{"formula": "PdSb2", "sg": "Pa-3", "xc": "r2SCAN meta-GGA", "formation energy [eV per atom]": -0.34}
{"formula": "Ca2(CN2)F2", "sg": "P21/m", "xc": "r²SCAN, on the structure from HSE06", "electronic permittivity in r2SCAN": 2.72}
{"formula": "WTiC", "sg": "R3m", "xc": "SevenNet-l3i5 (machine-learned potential)", "lowest optical phonon at the zone centre (negative if imaginary) [cm⁻¹]": 183.1}
{"formula": "Mg3In", "sg": "P63/mmc", "xc": "r2SCAN meta-GGA", "density [g/cm³]": 3.51, "energy above competing phases [meV/atom]": -6, "cohesive energy [eV/atom]": 1.99, "states at Fermi level [per eV per atom]": 0.43}
{"formula": "K4Li2Hg2S5", "sg": "Fmm2", "xc": "r²SCAN+rVV10", "formation energy [eV per atom]": -1.05}
{"formula": "Er5Ga3", "sg": "P63/mcm", "xc": "r2SCAN meta-GGA", "density [g/cm³]": 8.63, "energy above competing phases [meV/atom]": 31, "states at Fermi level [per eV per atom]": 0.92}
{"formula": "LaAuGa", "sg": "P63/mmc", "xc": "r²SCAN+D3(BJ)-ATM", "density of states within about 0.2 eV of the Fermi level [states/eV per atom]": 0.708, "shear modulus (Hill average) [GPa]": 38.90, "Young's modulus (Hill average) [GPa]": 100.7, "Poisson's ratio (Hill average)": 0.295, "longitudinal speed of sound in a polycrystal [km/s]": 3.738, "transverse speed of sound in a polycrystal [km/s]": 2.016}
{"formula": "BaMnSi2O6", "sg": "Fdd2", "xc": "r²SCAN+U", "volume [Å³ per atom]": 16.2}
{"formula": "Th4Pa3Ru3", "sg": "Cmcm", "xc": "r2SCAN meta-GGA", "bulk modulus [GPa]": 80}
{"formula": "orthorhombic calcium ferrate(IV)", "expt.": "ordered moment 3.5 μB (for Fe, the larger of two Fe moments, in a spiral model, at 15 K, by neutron diffraction, on a powder)", "xc": "r2SCAN meta-GGA", "remark": "the magnetic order is undecided", "largest atomic moment [μB]": 3.34, "magnetisation [T]": 0.86, "size of the spin polarisation at Fermi level [%]": 3, "lead of parallel spins over the best other order [meV per magnetic atom]": 1}
{"formula": "HgC2N3", "sg": "P-1", "xc": "HSE06 hybrid DFT", "calculated band gap [eV]": 3.71}
{"formula": "InGaSTe", "case": "isolated sheet, two layers, turned 180°, S over a hollow", "xc": "r²SCAN+D3(BJ)-ATM", "binding energy of the two layers [J/m²]": 0.206}
{"formula": "KCo2Se2", "sg": "I4/mmm", "xc": "r2SCAN meta-GGA", "density [g/cm³]": 5.01, "cohesive energy [eV/atom]": 3.68}
{"formula": "strontium hydride iodide", "sg": "P-6m2", "expt.": "SrHI (P4/nmm): volume 26.91 Å³/atom (diffraction)", "xc": "r²SCAN+rVV10", "volume [Å³ per atom]": 25.2}
{"formula": "LiAg", "sg": "R-3m", "case": "1 + 1 superlattice", "xc": "GGA-PBEsol", "density of states within about 0.4 eV of the Fermi level [states/eV per atom]": 0.323, "Drude plasma energy (mean over directions) [eV]": 7.782, "Drude plasma energy (in the basal plane) [eV]": 8.291, "Drude plasma energy (along c) [eV]": 6.646, "resistivity times mean free path, ρλ (mean over directions) [10⁻¹⁶ Ω m²]": 8.815, "resistivity times mean free path, ρλ (in the basal plane) [10⁻¹⁶ Ω m²]": 7.991}
{"formula": "BaZnPb3", "sg": "Pm-3m", "xc": "r²SCAN, for the best-conducting or the mean polarisation", "energy of the lowest plasmon for the best-conducting or the mean polarisation [eV]": 8.63}
{"formula": "indium", "sg": "I4/mmm", "case": "+3% uniaxial strain along [100]", "expt.": "unstrained In (distorted fcc, I4/mmm): density 7.3 g/cm³", "xc": "GGA-PBEsol", "density [g/cm³]": 7.424, "mean distance to the nearest neighbour [Å]": 3.272, "mean transverse strain [%]": -1.303}
{"formula": "ordered W0.5Mo0.5Te2", "sg": "Cm", "xc": "rVV10", "remark": "doubtful", "mean electron effective mass [electron masses]": 0.57}
{"formula": "Pb4CdTe5", "sg": "I4", "xc": "r²SCAN+rVV10", "net magnetic moment [μB per atom]": 0.00}
{"formula": "NiTeO4", "sg": "P21212", "xc": "r²SCAN+U", "largest atomic moment [μB]": 1.69, "magnetisation [T]": 0.00, "lead of parallel spins over the best other order [meV per magnetic atom]": -6.6}
{"formula": "zinc blende cadmium telluride", "sg": "F-43m", "case": "at 2 GPa", "expt.": "CdTe (F-43m) at ambient pressure: hole mass 0.72 mₑ (of the heavy hole)", "xc": "r²SCAN+rVV10", "hole mass (harmonic mean over directions) [m_e]": 0.208}
{"formula": "TiTa2Be2", "sg": "P4/mbm", "xc": "r2SCAN meta-GGA", "formation energy [eV per atom]": -0.13}
{"formula": "Li2CuAsO4", "sg": "Pmn21", "xc": "GGA-PBEsol", "formation energy [eV per atom]": -1.52}
{"formula": "RuAsP", "sg": "Pmn21", "xc": "r2SCAN meta-GGA", "volume [Å³ per atom]": 15.7}
{"formula": "Cs2CuO2", "sg": "Imma", "xc": "r2SCAN meta-GGA", "calculated least direct gap [eV]": 0.79}
{"formula": "Rb2PtP2", "sg": "Cmcm", "xc": "r²SCAN+rVV10", "formation energy [eV per atom]": -0.39}
{"formula": "Ag3Al3(PO4)4", "sg": "P-1", "xc": "NEVPT2", "energy of Cr³⁺'s ⁴T2 band [eV]": 1.72, "energy of Cr³⁺'s ⁴T1(F) band [eV]": 2.75}
{"formula": "Ti2CoAl3", "sg": "P4/mmm", "xc": "r2SCAN meta-GGA", "volume [Å³ per atom]": 14.5}
{"formula": "InAlN2", "sg": "R3m", "case": "-0.8% biaxial strain in the (0001) plane", "xc": "PET-OMAD-S (machine-learned potential)", "energy relative to the unstrained cell [meV/atom]": 1.653, "mean in-plane stress, positive in tension [GPa]": -2.616}
{"formula": "TcBe2", "sg": "P63/mmc", "xc": "anisotropic Eliashberg theory in PBEsol", "superconducting temperature by anisotropic Eliashberg theory [K]": 1.3}
{"formula": "GaZrTe", "sg": "P4/nmm", "xc": "r2SCAN meta-GGA", "bulk modulus [GPa]": 87}
{"formula": "LiYPb", "sg": "P-6m2", "xc": "phonons alone in r²SCAN, at 300 K", "mean free path of electrons at 300 K in r2SCAN [nm]": 8.1}